DFT results

monoclinic CoZnRb6O5 (space group Cm) was studied in r²SCAN+U, where its E above hull equals 1 meV/atom and its ρ_calc equals 4.11 g/cc. Ca3GeBr2 (space group Immm) was studied in r²SCAN+rVV10, where its E above hull equals 18 meV/atom, its cohesive energy E_c equals 3.78 eV atom⁻¹ and its ρ_calc equals 3.43 g/cc. Within r²SCAN+rVV10, monoclinic MnS6F2 (space group C2/m) is found to have an E above hull of 194 meV/atom, a cohesive energy E_c of 3.41 eV atom⁻¹ and a ρ_calc of 2.85 g/cc. trigonal Ni2MgTl3F9 (space group P-3m1) was studied in r²SCAN+U, where its E above hull equals 2 meV/atom, its ρ_calc equals 7.51 g/cc and its formation energy E_f calculated with spin–orbit coupling (SOC) equals -2.437 eV atom⁻¹. Within r²SCAN+rVV10, tetragonal ordered Ba0.75Sr0.25S (space group P4/mmm) is found to have an E above hull of 20 meV/atom, a cohesive energy E_c of 5.05 eV atom⁻¹ and a ρ_calc of 4.15 g/cc. When CdIn2Te4 (I-4) is measured, the density is 5.9 g/cm³ (defect chalcopyrite). defect chalcopyrite CdIn2Te4 (space group I-4) was studied in r²SCAN+rVV10, where its E above hull equals 0.0 meV/atom, its cohesive energy E_c equals 2.85 eV atom⁻¹, its ρ_calc equals 5.73 g/cc and its formation energy E_f calculated with spin–orbit coupling (SOC) equals -0.468 eV atom⁻¹. Within DFT-r2SCAN, Lu4Zr3O12 (space group P-1) is found to have an E above hull of 0.0 meV/atom, a cohesive energy E_c of 7.43 eV atom⁻¹ and a ρ_calc of 8.00 g/cc. In experiments on PbTiO3 (macedonite, tetragonal, P4mm), the density is 7.82 g/cm³ (natural mineral). In experiments on PbTiO3 (P4mm), the formation enthalpy is -2.468 eV/atom (single crystal, 298 K, Knudsen effusion mass spectrometry with DSC heat capacities). PbTiO3 (space group P21/m) was studied in DFT-r2SCAN, where its E above hull equals 19 meV/atom, its cohesive energy E_c equals 5.73 eV atom⁻¹, its ρ_calc equals 6.59 g/cc and its formation energy E_f calculated with spin–orbit coupling (SOC) equals -2.465 eV atom⁻¹. Within DFT-r2SCAN, monoclinic Cs2KRhC6N6 (space group P2_1/c) is found to have an E above hull of 1 meV/atom, a cohesive energy E_c of 5.41 eV atom⁻¹ and a ρ_calc of 2.62 g/cc. Within r²SCAN+rVV10, orthorhombic GdO4I (space group Pca2_1) is found to have an E above hull of 0.0 meV/atom, a cohesive energy E_c of 4.76 eV atom⁻¹, a ρ_calc of 6.79 g/cc and a formation energy E_f calculated with spin–orbit coupling (SOC) of -1.894 eV atom⁻¹. Ag2PbNpCl8 (space group P-1) was studied in r²SCAN+U, where its E above hull equals 37 meV/atom and its ρ_calc equals 4.47 g/cc. monoclinic AlSrF5 (space group P2_1/c) was studied in DFT-r2SCAN, where its E above hull equals 0.0 meV/atom, its cohesive energy E_c equals 5.45 eV atom⁻¹ and its ρ_calc equals 3.93 g/cc. Within r²SCAN+U, orthorhombic VCaSb2O8 (space group Cmmm) is found to have an E above hull of 122 meV/atom, a ρ_calc of 5.40 g/cc and a formation energy E_f calculated with spin–orbit coupling (SOC) of -2.119 eV atom⁻¹. Cs3DyY2S6 (space group C2/m) was studied in r²SCAN+rVV10 (remark: 4f levels left out), where its E above hull equals 3 meV/atom and its ρ_calc equals 4.51 g/cc. Within r²SCAN+rVV10, monoclinic In2CaSr2As4 (space group C2/m) is found to have an E above hull of 60 meV/atom, a cohesive energy E_c of 3.62 eV atom⁻¹ and a ρ_calc of 5.11 g/cc. Within r²SCAN+rVV10, orthorhombic AgK2GeBr5 (space group Cmc2_1) is found to have an E above hull of 25 meV/atom, a cohesive energy E_c of 3.00 eV atom⁻¹ and a ρ_calc of 4.06 g/cc.